NaZn₂GaO₄ in I4̄2m, (110) in-plane biaxial strain of -1% by r²SCAN => minimum optical phonon frequency ω_min at the Γ point (imaginary modes negative) 143.2 cm-1, average ε∞ 3.594, n∞ (orientational average) 1.896
ZnWF₆ in P312 by GGA-PBEsol (remark: doubtful: a missing or small moment may come from starting with too little spin, or none) => computed bandgap energy 0.00 eV
La6MgSn2S14 in P3 by r²SCAN => highest longitudinal piezoelectric constant e 1.31 C/m², max. longitudinal piezo coefficient d 42.9 pC/N, largest shear piezoelectric modulus d 47.9 pC/N, magnitude of dh 6.5 pC/N, longitudinal g_max 159 mV m/N, largest electromechanical coupling k_t² 10.8 %
La2TeO6 in P212121, holes by r2SCAN + SOC (remark: The holes are so heavy that they may hop rather than move in bands, which the calculation assumes) => Seebeck coefficient (1e+18 cm⁻³ doping, 900 K) 833 μV/K, Seebeck coefficient (1e+19 cm⁻³ doping, 900 K) 634 μV/K, Seebeck coefficient (1e+20 cm⁻³ doping, 900 K) 436 μV/K, Seebeck coefficient (1e+21 cm⁻³ doping, 900 K) 237 μV/K
ScZrNi₂SnSb in R3m by r²SCAN => cell volume per atom 18.9 A^3/atom
Fe(CO₃)(SO₄) in P1̄ by HSE06 => computed smallest direct band-gap energy Eg,dir 2.40 eV
ordered Ta₀.₂₅Nb₀.₇₅Mo in Pmmm by HSE12s => cell volume per atom 16.4 A^3/atom
Sc₃AsTe in P2₁/m by r²SCAN => number of 3d electrons per scandium atom in filled states 1.9, centroid of the occupied Sc 3d PDOS (EF = 0) -2.00 eV, number of 4s electrons per arsenic atom in filled states 1.6, centroid of the occupied As 4s PDOS (EF = 0) -11.66 eV, number of 4p electrons per arsenic atom in filled states 4.1, centroid of the occupied As 4p PDOS (EF = 0) -3.59 eV
shandite-type Co₃Sn₂S₂, biaxially strained by -1.5% in the (101̄0) plane, cell otherwise fixed by vdW-DF2 => DOS near EF (about ±0.2 eV) 0.447 states/eV per atom, spin polarisation of the electronic states near the Fermi level 45.95 %, highest spin moment of any atom 0.345 μB; vs expt.: unstrained Co3Sn2S2 (rhombohedral shandite-type kagome, R-3m): ordered moment = 0.269 μB (for Co, 2 K, neutron powder diffraction)
Pm-3m TiRu(110) on P-4m2 Si3Ge(112) [diamond structure (110)] by r2SCAN+rVV10 with HSE06 band edges (remark: this method failed a lab check: a barrier's change between two metals on one substrate) => electron injection barrier 0.402 eV, hole injection barrier 0.423 eV
chalcopyrite ZnGeAs₂ by r²SCAN => electron Fröhlich coupling constant 0.032, electron polaron binding energy 1.1 meV, electron effective mass including polaronic renormalisation 0.044 m0, Fröhlich polaron coupling constant for holes 0.074, Eb (hole polaron) 2.4 meV, average energy of the polar longitudinal-optic modes 33 meV
RhIn₀.₂₃₃Ga₀.₇₆₇ in Pm3̄m, random solid solution by r²SCAN => formation energy from the elements -0.65 eV atom⁻¹
MgPd₆In₃ in P2₁/m by r²SCAN => average Mg Bader charge 1.59 e, average Pd Bader charge -0.60 e, average In Bader charge 0.66 e
Na₂LiRhH₆ in P3̄m1 by r2SCANh => computed bandgap energy 3.96 eV
HfCo4Al8 in I4/mmm by r²SCAN => electronic density of states N(EF) with SO coupling 0.50 per eV per atom, cohesion energy calculated with SO coupling 4.54 eV atom⁻¹
Co₃V(PO₄)₄ in Pm by r2SCAN+U => E_VBM − E_VBM(opposite spin) 0.44 eV, width of the fully spin-polarized energy window above the CBM 0.03 eV
Nb₂SSeTe₂ in P3m1, P3m1-type order, 4% pairs of dissimilar atoms by rev-vdW-DF2 => cell volume per atom 23.7 A^3/atom
MgPtGa in P6̄m2 by HSEsol => DOS near EF (about ±0.2 eV) 0.219 states/eV per atom, Fermi-surface average of vF 10.70 10⁵ m/s
Ba₂Ti₂NF₉ in P2 by r2SCANh => cell volume per atom 14.1 A^3/atom
ScIn₂AlN₄ in R3̄m by OFR2 (remark: doubtful) => average electron effective mass 0.19 m0
HfS₂ in P6₃/mmc, S vacancy, in the growth regime where the defect forms most readily by r2SCAN+rVV10 with HSE06 band edges (remark: further charges may be stable) => E_f(q = +2, EF = E_VBM) -0.52 eV, E_f(q = +1, EF = E_VBM) 1.04 eV
SnS in Cmc21, electrons by r2SCAN + SOC => Seebeck coefficient (1e+18 cm⁻³ doping, 600 K) -486 μV/K, Seebeck coefficient (1e+19 cm⁻³ doping, 600 K) -293 μV/K, Seebeck coefficient (1e+20 cm⁻³ doping, 600 K) -146 μV/K, Seebeck coefficient (1e+21 cm⁻³ doping, 600 K) -80 μV/K
hexagonal CdTe, Te antisite on the Cd site, in the growth regime where the defect forms most readily by r2SCAN+rVV10 with HSE06 band edges => E_f(q = +2, EF = E_VBM) 0.90 eV, E_f(q = +1, EF = E_VBM) 1.00 eV, E_f(q = 0, EF = E_VBM) 1.42 eV, E_f(q = -1, EF = E_VBM) 2.79 eV, E_f(q = -2, EF = E_VBM) 4.19 eV
diamond-cubic C, Ag hopping between interstitial positions, net charge 0, unpaired electrons: 3 by RPA+ on HSE06's orbitals (remark: If the spin changes on the way, to 1 unpaired electrons, the barrier in r2SCAN could be as low as 4.51 eV; If the spin changes on the way, to 1 unpaired electrons, the barrier in HSE06 could be as low as 4.36 eV; The program warned of lost_moment) => migration energy barrier for 3D percolation 5.88 eV
ScNiCu₂ in I4/mmm by r²SCAN => 450 nm reflectance 53 %, 550 nm reflectance 53 %, 633 nm reflectance 54 %, 650 nm reflectance 54 %
Co2NiCu in P4mm by r²SCAN => imaginary dielectric function ε2 (interband only) at 0.5 eV 53, imaginary dielectric function ε2 (interband only) at 0.75 eV 64, imaginary dielectric function ε2 (interband only) at 1 eV 48, imaginary dielectric function ε2 (interband only) at 1.25 eV 32, imaginary dielectric function ε2 (interband only) at 1.5 eV 26, imaginary dielectric function ε2 (interband only) at 2 eV 16
BaIn₅ in P6/mmm by r²SCAN => incompressibility 34 GPa
HfPd₈ in I4/mmm by HSE06 => DOS near EF (about ±0.2 eV) 0.589 states/eV per atom
orthorhombic Ca₂Si in Pnma by GW (G0W0@r2SCAN) => computed bandgap energy 0.90 eV; vs expt.: band gap = 0.9 eV (298 K, from conductivity slope or optical absorption edge, not stated which)
La₂CoAuC in P4/mmm by HSE06 => computed bandgap energy 0.00 eV
Pb₂CdS₂F₂ (103) in P4₂/nmc by r²SCAN => E_surf 0.37 J/m2
In₃PAs₂ in Imm2 by optB86b-vdW => cell volume per atom 27.9 A^3/atom